Simulation summary

| Crystal | Space group | System | experimental value | Theory | Remark | Result |
|---|---|---|---|---|---|---|
| Ta2Be | #140 | - | - | PBEsol with the coupling to phonons | - | electronic specific heat coefficient γ 8.89 mJ/(mol K²) |
| CaRhGeH | #129 | - | - | PBE | - | volume 16.3 Å³/atom |
| MgZnO2 | P4/mmm | - | - | PET-OMat-S (machine-learned potential) | - | volume 9.9 Å³/atom |
| TiRhNiAl | P4mm | - | - | PBEsol | - | calculated electronic band gap 0.00 eV |
| half-Heusler ScNiSb | #216 | - | - | PBEsol | without LO-TO splitting | maximum zone-center phonon frequency (no LO-TO splitting) 248 1/cm |
| Ba2InO3F | #129 | - | - | r²SCAN+rVV10 | - | bulk elastic modulus 95 GPa |
| NaTaSO2 | #123 | - | - | PBE | - | calculated electronic band gap 1.43 eV |
| Li2O | Fm-3m | +0.75% shear strain between [001] and [110] | unstrained Li2O (antifluorite, Fm-3m): highest zone-centre phonon 520 cm⁻¹ (powder, Raman spectroscopy) | WC | without LO-TO splitting | maximum zone-center phonon frequency (no LO-TO splitting) 541 1/cm |
| AgSn3 | #164 | fixed AgIn3 cell | - | AM05 | - | near-Fermi-level density of states (DOS, window half-width ≈ 0.2 eV) 0.489 states/eV per atom |
| KB3O5 | #5 | - | - | HSE06 | - | net magnetic moment μ 0.00 Bohr magnetons per atom |
| CsCuO | #63 | - | volume 25.60 Å³/atom (diffraction) | rev-vdW-DF2 | - | volume 25.9 Å³/atom |
| KLa5Ti5O18 | #146 | - | - | r²SCAN | - | volumetric mass density 5.92 g/cc; energy above the convex hull of competing phases 17 meV/atom; atomisation energy per atom 6.81 eV per atom |
| Cd2ZnSeTe2 | I-4m2 | - | - | PBEsol | - | softest optical mode frequency at q = 0 (negative if unstable) 39.04 1/cm; average κ_L at 300 K 5.336 W/(m·K); lattice thermal conductivity perpendicular to the c axis at 300 K 5.834 W/(m·K); Tr(κ_L)/3 at 300 K with zero isotopic mass variance 5.441 W/(m·K) |
| UTeO6 | #148 | - | - | r²SCAN | - | volumetric mass density 6.60 g/cc; energy above the convex hull of competing phases -14 meV/atom; atomisation energy per atom 5.19 eV per atom |
| B2 ScAg | - | - | - | r²SCAN | - | bulk elastic modulus 89 GPa |
| MnCrF3 | #221 | - | - | r²SCAN+U | - | largest atomic magnetic moment 4.50 Bohr magnetons; magnetization 0.00 T; spin polarization ratio at the Fermi energy (absolute value) 0.0 %; min(E_non-FM) − E_FM -14 meV per magnetic atom |
| Ni2Pd2Bi3Sb(001) slab | #25 | - | - | RPBE | - | H adsorption energy (RPBE) -0.34 eV; O adsorption energy (RPBE) 0.91 eV; hydrogen adsorption energy minus oxygen adsorption energy calculated with the RPBE functional -1.25 eV |
| tetragonal PbTiO3 | - | under 10 GPa pressure | PbTiO3 (P4mm) at ambient pressure: C33 105 GPa (single crystal, Brillouin scattering), C44 65 GPa (single crystal, Brillouin scattering); PbTiO3 (perovskite, P4mm) at ambient pressure: Poisson's ratio 0.2 (ceramic, approximate); PbTiO3 (P4mm) at ambient pressure: Debye temperature 337 K (polycrystal, calorimetric, specific heat) | PBEsol | - | elastic stiffness constant C33 235.5 GPa; elastic stiffness constant C44 72.27 GPa; ν_H 0.309; longitudinal wave speed c_L in a polycrystal 5.957 km s⁻¹; speed of sound (shear waves, polycrystal) 3.134 km s⁻¹; Debye temperature from elastic constants 461.2 K |
| LiBeF3 | #14 | - | - | an optimally tuned hybrid (PBE-based) | - | calculated E_g^dir − E_g (optimally tuned hybrid) 0.00 eV; tuned percentage of short-range HF exchange 49.3 %; quadratic spread of the Wannier function used to tune the functional 0.55 Å² |
| LiSbS2 | Cmc21 | - | - | r²SCAN | - | high-frequency dielectric constant ε_∞ (r2SCAN) 8.25 |
| Sc3Zr2S4 | #164 | - | - | r²SCAN | - | ΔE_f -1.80 eV per atom |
| CrVF5 | #15 | - | - | r²SCAN+U+rVV10 | - | volumetric mass density 3.87 g/cc; energy above the convex hull of competing phases 48 meV/atom |
| AuGa5 | #140 | wavelength: 633, thickness: 10 | - | PBEsol | - | mean absorption cross section per unit volume of a small sphere in water at wavelengths from 700 to 1350 nm 1.7 μm² per μm³; mean interband contribution to Im ε between 800 and 2500 nm 95.1 |
| Pa2TcCu | #225 | - | - | r²SCAN | - | shear elastic modulus 12 GPa; E-modulus 34 GPa |